Calculated properties

compound	symmetry	experiment	theory	result
tellurium(IV) oxide	Pbcn	TeO2 (P41212): density 5.9 g/cm³; TeO2 (alpha-TeO2 (paratellurite), P41212): smallest direct gap 3.79 eV (powder, diffuse reflectance spectroscopy)	HSE06+D3	calculated smallest valence-to-conduction band separation at the same k-point 4.09 eV; crystallographic density D_x 5.38 g/cm³; energy relative to competing phases 38 meV atom⁻¹
Na6O(SO4)2	Fm-3m	-	HSE06	calculated smallest valence-to-conduction band separation at the same k-point 4.72 eV
lithium strontium orthosilicate	I-42m	-	HSE06	calculated smallest valence-to-conduction band separation at the same k-point 7.41 eV; calculated band gap including spin-orbit coupling 6.94 eV
CuNpBr6	C2	-	HSE06	calculated smallest valence-to-conduction band separation at the same k-point 1.66 eV
MgV2O2(BO3)	Pbam	-	HSE06	calculated smallest valence-to-conduction band separation at the same k-point 1.30 eV
Na2GeTeO6	P-31c	-	HSE06	calculated smallest valence-to-conduction band separation at the same k-point 4.94 eV; calculated band gap including spin-orbit coupling 4.87 eV; calculated E_g^dir (with SOC) 4.93 eV
Ca4H6O	P42/nmc	-	HSE06	calculated smallest valence-to-conduction band separation at the same k-point 4.18 eV; calculated band gap including spin-orbit coupling 4.18 eV
Mg2SiO4	Fd-3m	Mg2SiO4 (forsterite, Pnma): band gap 8.8 eV (298 K, approximate value)	HSE06	calculated smallest valence-to-conduction band separation at the same k-point 7.00 eV
PbSnS2	P21/m	-	HSE06	calculated smallest valence-to-conduction band separation at the same k-point 1.54 eV
Na2NbOF5	Cm	-	r2SCAN	calculated smallest valence-to-conduction band separation at the same k-point 5.00 eV
K3OsH7	Fmm2	-	HSE06	calculated smallest valence-to-conduction band separation at the same k-point 4.06 eV; calculated band gap including spin-orbit coupling 3.89 eV; calculated E_g^dir (with SOC) 3.89 eV
Cs2TlInI4	P2/m	-	HSE06	calculated smallest valence-to-conduction band separation at the same k-point 3.29 eV; calculated band gap including spin-orbit coupling 2.99 eV; calculated E_g^dir (with SOC) 3.09 eV
PbCe2Si2S8	Cc	-	r2SCAN	calculated smallest valence-to-conduction band separation at the same k-point 0.98 eV; calculated band gap including spin-orbit coupling 0.89 eV
C6H4CuNO2	Fdd2	-	HSE06	calculated smallest valence-to-conduction band separation at the same k-point 2.20 eV; calculated band gap including spin-orbit coupling 2.19 eV
ordered K0.5Li0.5ZnCl3	C2/c	-	HSE06	calculated smallest valence-to-conduction band separation at the same k-point 5.76 eV; calculated band gap including spin-orbit coupling 5.72 eV
Gd2MgRhO6	P21/c	-	HSE06	calculated smallest valence-to-conduction band separation at the same k-point 1.49 eV
β-Zn2P2O7	C2/m	Zn2P2O7 (α, C2/c): density 4.1 g/cm³ (directly measured density)	HSE06	calculated smallest valence-to-conduction band separation at the same k-point 6.46 eV; crystallographic density D_x 4.23 g/cm³; energy relative to competing phases 29 meV atom⁻¹
KCdBr2Cl	P21/m	-	HSE06	calculated smallest valence-to-conduction band separation at the same k-point 4.37 eV; calculated band gap including spin-orbit coupling 4.23 eV
CaMn2Sb2	P-3m1	-	r2SCAN+rVV10	calculated smallest valence-to-conduction band separation at the same k-point 1.13 eV; calculated band gap including spin-orbit coupling 0.24 eV
ordered K2.5Na0.5OCl	Amm2	-	r2SCAN+rVV10	calculated smallest valence-to-conduction band separation at the same k-point 1.74 eV
boron trisulfide	P-6c2	-	vdW-DF3-opt2	calculated smallest valence-to-conduction band separation at the same k-point 1.28 eV
FrK4H5	C2/m	-	HSE06	calculated smallest valence-to-conduction band separation at the same k-point 3.79 eV; calculated band gap including spin-orbit coupling 3.69 eV; calculated E_g^dir (with SOC) 3.77 eV
Ba2(C2HO4)2(C2O4)·2H2O	P21/c	-	HSE06	calculated smallest valence-to-conduction band separation at the same k-point 4.71 eV; calculated band gap including spin-orbit coupling 4.57 eV
CaMn2AsN	Cmcm	-	HSE06	calculated smallest valence-to-conduction band separation at the same k-point 1.58 eV
caesium iodate	R3m	band gap 4.2 eV (powder)	HSE06+D3	calculated smallest valence-to-conduction band separation at the same k-point 4.26 eV
Nb3SeIBr3Cl3	P3m1	-	HSE06	calculated smallest valence-to-conduction band separation at the same k-point 1.63 eV; calculated band gap including spin-orbit coupling 1.63 eV; calculated E_g^dir (with SOC) 1.63 eV
CdAmTiSbO7	Imma	-	HSE06	calculated smallest valence-to-conduction band separation at the same k-point 2.66 eV
NaRuO(AsO4)	C2/c	-	HSE06	calculated smallest valence-to-conduction band separation at the same k-point 2.20 eV
InGaO3	R3c	InGaO3 (β-Ga2O3 type, C2/m): band gap 3.3 eV (approximate)	HSE06	calculated smallest valence-to-conduction band separation at the same k-point 3.50 eV
Gd2Si2O7	Pnma	-	HSE06	calculated smallest valence-to-conduction band separation at the same k-point 6.87 eV; calculated band gap including spin-orbit coupling 6.74 eV
Rb2W2O7	P21/c	-	r2SCANh	calculated smallest valence-to-conduction band separation at the same k-point 4.36 eV; calculated band gap including spin-orbit coupling 3.77 eV; crystallographic density D_x 6.38 g/cm³; energy relative to competing phases -20 meV atom⁻¹
CdMn2TiO6	R3	-	HSE06	calculated smallest valence-to-conduction band separation at the same k-point 2.08 eV